Actinium
First ionisation energy: 5.38 eV

Ytterbium
First ionisation energy: 6.25 eV

Hafnium
First ionisation energy: 6.83 eV

Phosphorus
First ionisation energy: 10.49 eV

Palladium
First ionisation energy: 8.34 eV

Rhenium
First ionisation energy: 7.83 eV

Tantalum
First ionisation energy: 7.55 eV

Silicon
First ionisation energy: 8.15 eV

Lithium
First ionisation energy: 5.39 eV

Neon
First ionisation energy: 21.56 eV